[SevenNet-0 (machine-learned potential)] Cd3IrTa4 (space group Pmmm, no. 47) (remark: doubtful: it relaxed to a cell whose proportions differ from the given one's by over 8%; without LO-TO splitting): top optical phonon = 182 cm⁻¹
[PET-MAD-S 1.6 (machine-learned potential)] Cu2GeTe3 (space group Imm2), +1% biaxial strain in the (010) plane (remark: without LO-TO splitting): top optical phonon = 214 cm⁻¹
[r²SCAN+rVV10] Ca2Al2Se5 (space group P-3m1) (remark: without LO-TO splitting): top optical phonon = 473 cm⁻¹
[r²SCAN+U] AsHMn2O5 (space group Pnnm, no. 58) (remark: without LO-TO splitting): top optical phonon = 3753 cm⁻¹
[LDA] Ga4Te3Se (space group P3m1) (remark: without LO-TO splitting): top optical phonon = 297 cm⁻¹
[r2SCAN] O6RuSrTe (space group P312, no. 149) (remark: without LO-TO splitting): top optical phonon = 672 cm⁻¹
[HSE06] Cd2BiSbO6 (space group R-3) (remark: without LO-TO splitting): top optical phonon = 690 cm⁻¹
[r2SCAN] Al2O5Ti (space group Pnma, no. 62) (remark: without LO-TO splitting): top optical phonon = 890 cm⁻¹
[r2SCAN] Ba3Ca2Ge2N6 (space group C2/c, no. 15) (remark: without LO-TO splitting): top optical phonon = 721 cm⁻¹
[SG4] Be2MgS2Se (space group Cc, no. 9) (remark: without LO-TO splitting): top optical phonon = 568 cm⁻¹
[r2SCAN] Pr2Zn6Ge3 (space group P-62m) (remark: without LO-TO splitting): top optical phonon = 248 cm⁻¹
[PET-OMat-S (machine-learned potential)] CoTa3W2 (space group Cmmm, no. 65) (remark: without LO-TO splitting): top optical phonon = 199 cm⁻¹
[r²SCAN+rVV10] AgGaGeSe4 (space group I-4, no. 82) (remark: without LO-TO splitting): top optical phonon = 279 cm⁻¹
[r2SCAN] Mg2ZnS3 (space group Cc) (remark: without LO-TO splitting): top optical phonon = 356 cm⁻¹
[r2SCAN] geversite (PtSb2), (001) biaxial strain, ε = -2.25% (remark: without LO-TO splitting): top optical phonon = 210 cm⁻¹ [experiment: unstrained PtSb2 (Pa-3): highest zone-centre phonon 202 cm⁻¹ (single crystal, 295 K, far-infrared reflectivity)]
[r²SCAN+rVV10] Ba2S8Zr3 (space group C2/m, no. 12) (remark: without LO-TO splitting): top optical phonon = 352 cm⁻¹
[rVV10] Br3H2ISc2 (space group P3m1, no. 156) (remark: without LO-TO splitting): top optical phonon = 949 cm⁻¹
[PBEsol] ordered Hg0.75Zn0.25Te (space group Amm2, no. 38), at 2 GPa (remark: without LO-TO splitting): top optical phonon = 177 cm⁻¹
[PET-OMat-S (machine-learned potential)] CuIr4Pd3 (space group Fmm2, no. 42) (remark: without LO-TO splitting): top optical phonon = 247 cm⁻¹
[r²SCAN+D4] Ba2Br2CN2 (space group C2/m, no. 12), (001) biaxial strain, ε = -1% (remark: without LO-TO splitting): top optical phonon = 2008 cm⁻¹
[PET-MAD-S 1.6 (machine-learned potential)] NaCl-type CdSe, (110) biaxial strain, ε = -1.2% (remark: without LO-TO splitting): top optical phonon = 116 cm⁻¹ [experiment: unstrained CdSe (P63mc): zone-centre TO phonon 20.6 meV (300 K)]
[PBEsol] BiO5V (space group C2/c, no. 15), (001) biaxial strain, ε = +0.75% (remark: without LO-TO splitting): top optical phonon = 878 cm⁻¹
[r2SCAN] LiInP2O7 (space group P21) (remark: without LO-TO splitting): top optical phonon = 1206 cm⁻¹
[r2SCAN] CuLa3Se7Sn (space group P63, no. 173), -4.5% [11-20] uniaxial strain, lateral dimensions fixed (remark: without LO-TO splitting): top optical phonon = 265 cm⁻¹
[r²SCAN+rVV10] Hg2Se4Sn (space group I-4, no. 82) (remark: without LO-TO splitting): top optical phonon = 237 cm⁻¹
[PET-OMat-S (machine-learned potential)] CrO8TeY2 (space group Cmmm, no. 65) (remark: without LO-TO splitting): top optical phonon = 726 cm⁻¹
[Stillinger-Weber (force field)] S2SeTeZn4 (space group R3m, no. 160) (remark: without LO-TO splitting): top optical phonon = 446 cm⁻¹
[rVV10] SSe3SiSn (space group P3m1, no. 156), at the lattice parameters of SnGeSSe3 (remark: without LO-TO splitting): top optical phonon = 390 cm⁻¹
[PBEsol] BrCaO6Tl (space group P312, no. 149), at the lattice parameters of CaTlO6I (remark: without LO-TO splitting): top optical phonon = 601 cm⁻¹
[r2SCAN] O20Sn7Ti3 (space group Cmmm, no. 65) (remark: without LO-TO splitting): top optical phonon = 772 cm⁻¹
[PBEsol] Rh2Ta (space group Cmmm, no. 65) (remark: without LO-TO splitting): top optical phonon = 237 cm⁻¹
[PBEsol] Cd4GeO8Sn (space group C2/m, no. 12), (010) biaxial strain, ε = +0.5% (remark: without LO-TO splitting): top optical phonon = 610 cm⁻¹